First-principles data

We ran PBE on orthorhombic FeS2 ((001)-plane biaxial strain: +1.5%) and found that its effective mass of electrons is 1.49 m₀.
When Mg2Ge2C2SeS in Fmm2 is calculated with BLYP (remark: doubtful), the effective mass of electrons is 0.40 m₀.
We ran PBE+D3(BJ) on a two-dimensional structure of Hf2ZrS4Se2 in C2/m (1 monolayer) (remark: doubtful) and found that its effective mass of electrons is 0.41 m₀.
When BeMgZnTe3 in P3m1 is calculated with PBE, the effective mass of electrons is 0.14 m₀.
When InBPSb in R3m ((0001)-plane biaxial strain: +1.5%) is calculated with LDA+SOC (remark: doubtful), the effective mass of electrons is 0.22 m₀.
We ran r²SCAN on Sr3MgGe2O8 in C2/c and found that its effective mass of electrons is 0.42 m₀.
When InB3N4 in P-43m is calculated with PBE, the effective mass of electrons is 0.88 m₀.
When cristobalite-type BAsO4 in I-4 (at 2.5 GPa) is calculated with mBJ, the effective mass of electrons is 0.93 m₀.
When CaC2 in I4/mmm (under 15 GPa pressure) is calculated with SCAN, the effective mass of electrons is 0.39 m₀.
In the lab, unstrained Cu2O (Pn-3m) shows an electron mass of 0.99 m_e. We ran PBEsol on Cu2O in Pn-3m ((001)-plane biaxial strain: +1%) and found that its effective mass of electrons is 0.94 m₀.
We ran r²SCAN on CdGa2SiN4 in I-42m and found that its effective mass of electrons is 0.24 m₀.
When GeSi7 in P-4m2 is calculated with PBEsol (remark: doubtful), the effective mass of electrons is 0.34 m₀.
When Ba2SeO in P4/mmm is calculated with PBEsol, the effective mass of electrons is 0.40 m₀.
Experimentally, CuI (F-43m) has an electron mass of 0.3 m_e (γ, zincblende). When gamma-CuI in F-43m is calculated with r2SCAN+rVV10, the effective mass of electrons is 0.19 m₀.
We ran WC on c-BN and found that its effective mass of electrons is 0.38 m₀.
When HfSiO4 in I41/amd (at 6 GPa) is calculated with GLLB-SC (remark: doubtful), the effective mass of electrons is 2.17 m₀.
Experimentally, unstrained CuBr (F-43m) has an electron mass of 0.21 m_e (quoted handbook value). When CuBr in P63mc (keeping the CuCl lattice) is calculated with PBEsol, the effective mass of electrons is 0.14 m₀.
We ran r2SCAN+rVV10 on NbSe2IBr in Cm and found that its effective mass of electrons is 1.36 m₀.
We ran LAK on Al2PSb in P-4m2 (+0.75% [001] uniaxial strain) (remark: doubtful) and found that its effective mass of electrons is 0.29 m₀.
In the lab, unstrained CaO (phase not stated) shows an electron mass of 0.68 m_e (700 to 800 K, polaron, Hall mobility). When rock salt CaO in Fm-3m (-0.8% [111] uniaxial strain) is calculated with LDA, the effective mass of electrons is 0.54 m₀.
When rock salt CsF in Fm-3m (under 4 GPa pressure) is calculated with LDA, the effective mass of electrons is 0.83 m₀.
We ran PBEsol+D3(BJ) on rock salt LiF ((111)-plane biaxial strain: +1%) and found that its effective mass of electrons is 0.88 m₀.
When InAlP2 in P-4m2 (on the lattice of GaAlP2) is calculated with PBEsol, the effective mass of electrons is 0.33 m₀.
We ran r2SCAN+rVV10 on HgGeSe3 in C2221 and found that its effective mass of electrons is 0.16 m₀.
We ran PBE on Al2GaTe2S2 in Pm and found that its effective mass of electrons is 0.69 m₀.
When rutile GeO2 in P42/mnm (under 8 GPa pressure) is calculated with PBE+D3, the effective mass of electrons is 0.24 m₀.
We ran PBEsol on ScAl2N3 in P3m1 and found that its effective mass of electrons is 1.04 m₀.
When Al2TaNbO8 in C2/m is calculated with PBE, the effective mass of electrons is 0.87 m₀.
When Sc2InYN4 in R-3m is calculated with PBE, the effective mass of electrons is 0.39 m₀.
We ran r²SCAN on In3BN4 in R-3m and found that its effective mass of electrons is 0.12 m₀.
We ran PBEsol on Li4MgZn3As4 in P-43m and found that its effective mass of electrons is 0.07 m₀.
We ran PBE on a two-dimensional structure of SnPtS2Se2 (remark: doubtful: the result may have an error that comes from the set-up or the analysis) and found that its effective mass of electrons is 0.53 m₀.